Calculations on Ti2Ag (space group I4/mmm) with GGA-PBEsol yield a formation enthalpy of -0.08 eV per atom. Experiment gives Ti2Ag (I4/mmm) a formation enthalpy of -6.901 kJ/mol (powder, direct synthesis calorimetry).
Calculations on Ag3SbTe2S2 (space group C2) with r2SCAN+rVV10 yield a formation enthalpy of -0.07 eV per atom.
With AM05, we obtain for SrMg2Sb2O8 (space group R-3) (remark: doubtful: it includes the strain energy of another functional's geometry) a formation enthalpy of -1.85 eV per atom.
Calculations on Zr2AgIn (space group I4/mmm) with r²SCAN yield a formation enthalpy of -0.23 eV per atom.
Calculations on CdSiN2 (space group I-42d) with r²SCAN yield a formation enthalpy of -0.73 eV per atom.
Calculations on cubic cesium sodium iron chloride with LAK yield a formation enthalpy of -1.97 eV per atom.
Calculations on Li4VO4F (space group Cc) with r²SCAN yield a formation enthalpy of -2.64 eV per atom.
Calculations on Ag2CdGeS4 (space group I-42m) with r²SCAN yield a formation enthalpy of -0.44 eV per atom.
With r²SCAN, we obtain for Y2Pd4Al3 (space group Cmce) a formation enthalpy of -0.94 eV per atom.
Calculations on MgCuInTeS2 (space group Cm) with GGA-PBEsol yield a formation enthalpy of -0.65 eV per atom.
With r²SCAN, we obtain for CeFeCoNi3 (space group P-6m2) a formation enthalpy of -0.14 eV per atom.
With r²SCAN, we obtain for Pd3Pt2Be4 (space group I4/mmm) a formation enthalpy of -0.61 eV per atom.
With r²SCAN, we obtain for KIO2F2 (potassium difluorodioxoiodate) (space group Pca21) a formation enthalpy of -1.55 eV per atom. Experiment gives KIO2F2 (Pca21) a formation enthalpy of -876.6 kJ/mol (single crystal, 298 K).
Calculations on MnCo2In (space group Fm-3m) with RPA@PBEsol (remark: doubtful: it includes the strain energy of another functional's geometry) yield a formation enthalpy of 0.02 eV per atom.
Calculations on Mn2CuZn (space group P4mm) with r²SCAN yield a formation enthalpy of -0.08 eV per atom.
With PET-OMAD-S (machine-learned potential), we obtain for Ga2S2Se (space group I41md) a formation enthalpy of -0.64 eV per atom.
With BEEF-vdW, we obtain for Na2CuBr4 (space group Cmmm) a formation enthalpy of -1.16 eV per atom.
Calculations on Sc4Ga2O (space group P21/m) with r²SCAN yield a formation enthalpy of -1.30 eV per atom.
Calculations on La2YIn3Se5S (space group P1) with SOGGA (remark: doubtful: it includes the strain energy of another functional's geometry) yield a formation enthalpy of -1.25 eV per atom.
Calculations on MgCdPb2Sb4 (space group I-4) with TPSS (remark: doubtful: it includes the strain energy of another functional's geometry) yield a formation enthalpy of 0.06 eV per atom.
With vdW-DF2, we obtain for Cd5Zn2Se2Te5 (space group R3m) (remark: doubtful: it includes the strain energy of another functional's geometry) a formation enthalpy of -0.44 eV per atom.
Calculations on Ca3BiI3 (space group Pm-3m) with r2SCAN+rVV10 yield a formation enthalpy of -1.59 eV per atom.
With HSE, we obtain for Lu2Hf2O7 (lutetium hafnate) (space group C2/m) a formation enthalpy of -3.58 eV per atom.
With PET-MAD-S 1.6 (machine-learned potential), we obtain for Cu4Ag2Al9 (space group C2/m) a formation enthalpy of -0.05 eV per atom.